DFT results

We ran r²SCAN+U on Rb2HgNiF6 (space group Fm-3m) and found that its electron effective mass m* is 0.55 m_0.

When CoAg2Cu3Sn6 (space group P3m1) is calculated with MACE-MPA-0 (machine-learned potential), the isotropic shear modulus μ (Hill approximation) is 23.97 GPa, the Young's modulus E in the Hill approximation is 64.19 GPa, the elastic stiffness coefficient c11 is 94.99 GPa, the elastic stiffness coefficient c12 is 57.96 GPa, the elastic stiffness coefficient c13 is 46.11 GPa and the elastic stiffness coefficient c33 is 107.9 GPa.

We ran HSE on lithium niobate-type magnesium titanium trioxide and found that its volume is 10 A^3/atom. In the lab, MgTiO3 (R-3) shows a volume of 10.26 Å³/atom (diffraction).

We ran r²SCAN on Hf3TaSn2 (space group P-3m1) and found that its volume is 21 A^3/atom.

When YCo4Si2 (space group P42/mnm) is calculated with r²SCAN + spin-orbit coupling, the μ_orb of Co (spins ∥ c) is 0.075 μB and the orbital moment per Co atom (M ∥ a) is 0.061 μB.

When a (121) slab of lanthanum orthoferrite (LaFeO3) is calculated with r²SCAN+U (remark: perhaps lowered by a distortion), the surface energy is 1.1 J/m².

When Sc6RhO12 (space group #148) is calculated with r²SCAN shifted to the HSE06 gap, the refractive index in the long-wavelength limit is 2.72, the ε∞ is 7.42, the refractive index at 589 nm is 2.43, the static electronic birefringence is 0.063, the birefringence at a wavelength of 589 nm is 0.775 and the direct absorption onset at α = 1 μm⁻¹ is 1.49 eV.

We ran HISS on Cu2TiN2 (space group P-3m1) and found that its volume is 10 A^3/atom.

We ran r²SCAN on Pd3Pt4In2 (space group #12) and found that its CIE 1976 lightness is 84, its a* coordinate in CIELAB color space is 0.00, its yellowness (b*) is 5 and its chroma C* is 5.

When a (01-12) slab of Ca2YSbO6 (space group #148) (O-terminated, with O and YSb beneath, from the bulk band edges) is calculated with HSE, the conduction band minimum below the vacuum level is 0.9 eV.

When Ta4Nb4Ru (space group #139) is calculated with PBEsol + spin-orbit coupling, the plasma frequency ωp is 5.6 eV, the root-mean-square Fermi velocity is 0.46 ×10⁶ m/s, the N_↑(EF) + N_↓(EF) is 0.96 per eV per atom, the electron–phonon coupling constant λ is 0.61, the electron-phonon coupling parameter for transport is 0.58 and the λtr-weighted median phonon energy is 19 meV.

We ran HSE06 + spin-orbit coupling on holes in SrS2 (space group I4/mcm) and found that its maximum power factor divided by relaxation time at room temperature is 4.5 ×10¹⁰ W/(m K² s), its maximum power factor divided by relaxation time at 600 K is 13 ×10¹⁰ W/(m K² s) and its maximum power factor divided by relaxation time at 900 K is 25 ×10¹⁰ W/(m K² s).

When K2CdZr3S8 (space group #160) is calculated with r²SCAN+rVV10, the Cd-site Vzz is 1.71 ×10²¹ V/m², the ηQ(Cd) is 0.00, the Zr-site Vzz is 2.68 ×10²¹ V/m², the ηQ(Zr) is 0.68, the Zr NQCC (absolute value) is 11.4 MHz and the maximum zirconium nuclear quadrupole resonance (NQR) frequency is 3.18 MHz.

When a (100) slab of YPtSi (space group #62) (terminated by a half layer of Y, with Si, Pt, Pt, Si and 2 Y beneath) is calculated with r²SCAN, the surface energy is 1.7 J/m².

We ran PET-OMat-S (machine-learned potential) on BaAu2SiS3Se (space group P1) (P1 order with 40% unlike pairs) and found that its volume is 26 A^3/atom.

When GdAgS2 (space group #109) is calculated with r²SCAN, the electron effective mass m* is 0.26 m_0.